Simulation summary

Calculations on tau-manganese aluminum in P4/mmm (-1% uniaxial strain along [100]) with DFT-HSE06 (remark: doubtful; without LO-TO splitting) yield a maximum zone-center phonon frequency (no LO-TO splitting) of 268 cm-1.
Calculations on NbRh2Al3 in P4/mmm with PET-MAD-S 1.6 (machine-learned potential) (remark: without LO-TO splitting) yield a maximum zone-center phonon frequency (no LO-TO splitting) of 385 cm-1.
Calculations on MgCd2Zn2S5 in Imm2 (-0.5% biaxial strain in the (001) plane) with DFT-PBEsol (remark: without LO-TO splitting) yield a maximum zone-center phonon frequency (no LO-TO splitting) of 387 cm-1.
Calculations on Ba2SrSnSe3S in Pm with DFT-PBEsol (remark: without LO-TO splitting) yield a maximum zone-center phonon frequency (no LO-TO splitting) of 195 cm-1.
With DFT-PBEsol, we obtain for SrGeV2O8 in P-3 (remark: without LO-TO splitting) a maximum zone-center phonon frequency (no LO-TO splitting) of 975 cm-1.
With DFT-PBEsol, we obtain for Pd5AgSe in P4/mmm (remark: without LO-TO splitting) a maximum zone-center phonon frequency (no LO-TO splitting) of 219 cm-1.
Calculations on In2Si2O7 in Fd-3m with MACE-MPA-0 (machine-learned potential) (remark: without LO-TO splitting) yield a maximum zone-center phonon frequency (no LO-TO splitting) of 794 cm-1. Measurements on In2Si2O7 (C2/m) find a highest zone-centre phonon of 1175 cm⁻¹ (infrared spectroscopy).
With DFT-PBEsol, we obtain for CdHg4Se5 in I-4 (remark: without LO-TO splitting) a maximum zone-center phonon frequency (no LO-TO splitting) of 183 cm-1.
With r2SCAN+U, we obtain for CuFeO(PO4) in Pnma (remark: without LO-TO splitting) a maximum zone-center phonon frequency (no LO-TO splitting) of 1127 cm-1.
With DFT-r2SCAN, we obtain for YTiSbO6 in P312 (remark: without LO-TO splitting) a maximum zone-center phonon frequency (no LO-TO splitting) of 689 cm-1.
Calculations on calcium magnesium dioxide in Pmmn with DFT-r2SCAN (remark: without LO-TO splitting) yield a maximum zone-center phonon frequency (no LO-TO splitting) of 546 cm-1.
Calculations on Hf2GaSb3 in P-4m2 with DFT-PBEsol (remark: without LO-TO splitting) yield a maximum zone-center phonon frequency (no LO-TO splitting) of 202 cm-1.
With DFT-PBEsol, we obtain for SnGeSi4 in P3m1 (remark: without LO-TO splitting) a maximum zone-center phonon frequency (no LO-TO splitting) of 479 cm-1.
Calculations on CaGeO3 wollastonite in P-1 with DFT-r2SCAN (remark: without LO-TO splitting) yield a maximum zone-center phonon frequency (no LO-TO splitting) of 930 cm-1.
Calculations on Ru2Ni2Co in Immm with PET-OMat-S (machine-learned potential) (remark: without LO-TO splitting) yield a maximum zone-center phonon frequency (no LO-TO splitting) of 245 cm-1.
Calculations on beta-calcium diformate with r2SCAN+rVV10 (remark: without LO-TO splitting) yield a maximum zone-center phonon frequency (no LO-TO splitting) of 2997 cm-1.
With PET-OMAD-S (machine-learned potential), we obtain for ScHf5 in P-62m (remark: without LO-TO splitting) a maximum zone-center phonon frequency (no LO-TO splitting) of 200 cm-1.
Calculations on Na2HPO3·5H2O in Pmn2_1 with r2SCAN+rVV10 (remark: without LO-TO splitting) yield a maximum zone-center phonon frequency (no LO-TO splitting) of 3580 cm-1.
With PBEsol+D4, we obtain for magnesium selenide in P4_2/mnm (+1.6% biaxial strain in the (100) plane, other dimensions held) (remark: without LO-TO splitting) a maximum zone-center phonon frequency (no LO-TO splitting) of 301 cm-1.
Calculations on bismuth orthoniobate in I4_1/amd with DFT-PBEsol (remark: without LO-TO splitting) yield a maximum zone-center phonon frequency (no LO-TO splitting) of 866 cm-1. Experiment gives BiNbO4 (Pnna) a highest zone-centre phonon of 894 cm⁻¹ (powder, Raman scattering at room temperature).
With DFT-r2SCAN, we obtain for TiTaPd2Si2 in Amm2 (on the lattice of TiTaNi2Si2) (remark: without LO-TO splitting) a maximum zone-center phonon frequency (no LO-TO splitting) of 427 cm-1.
With HISS, we obtain for Hf2Sn2O in P-3m1 (remark: without LO-TO splitting) a maximum zone-center phonon frequency (no LO-TO splitting) of 396 cm-1.
Calculations on Pt3CuAl2 in P3m1 (+3.6% biaxial strain in the (0001) plane, other dimensions held) with DFT-PBEsol (remark: without LO-TO splitting) yield a maximum zone-center phonon frequency (no LO-TO splitting) of 350 cm-1.
With MACE-MPA-0 (machine-learned potential), we obtain for Mg5STe4 in I-4m2 (remark: without LO-TO splitting) a maximum zone-center phonon frequency (no LO-TO splitting) of 293 cm-1.
With SOGGA, we obtain for TaRuCoNi in Pmmm (remark: without LO-TO splitting) a maximum zone-center phonon frequency (no LO-TO splitting) of 266 cm-1.
With DFT-r2SCAN, we obtain for Tm6UO12 in R-3 (remark: without LO-TO splitting) a maximum zone-center phonon frequency (no LO-TO splitting) of 741 cm-1.
Calculations on GaAl4AsSb4 in R3m (+1.5% biaxial strain in the (0001) plane) with DFT-r2SCAN (remark: without LO-TO splitting) yield a maximum zone-center phonon frequency (no LO-TO splitting) of 357 cm-1.
With DFT-HSE06, we obtain for iron monoaluminide in Imma (remark: doubtful: it relaxed to a cell whose proportions differ from the given one's by over 8%; without LO-TO splitting) a maximum zone-center phonon frequency (no LO-TO splitting) of 367 cm-1.
Calculations on Ti3Ni4 in R-3 with DFT-r2SCAN (remark: has imaginary modes; without LO-TO splitting) yield a maximum zone-center phonon frequency (no LO-TO splitting) of 290 cm-1.
With r2SCAN+rVV10, we obtain for Se2O5 in P21/c (remark: without LO-TO splitting) a maximum zone-center phonon frequency (no LO-TO splitting) of 1002 cm-1.
Calculations on SrAg2Te2 in P-3m1 with DFT (LDA) (remark: without LO-TO splitting) yield a maximum zone-center phonon frequency (no LO-TO splitting) of 140 cm-1.
With AM05, we obtain for niobium subcarbide in P-3m1 (remark: without LO-TO splitting) a maximum zone-center phonon frequency (no LO-TO splitting) of 646 cm-1.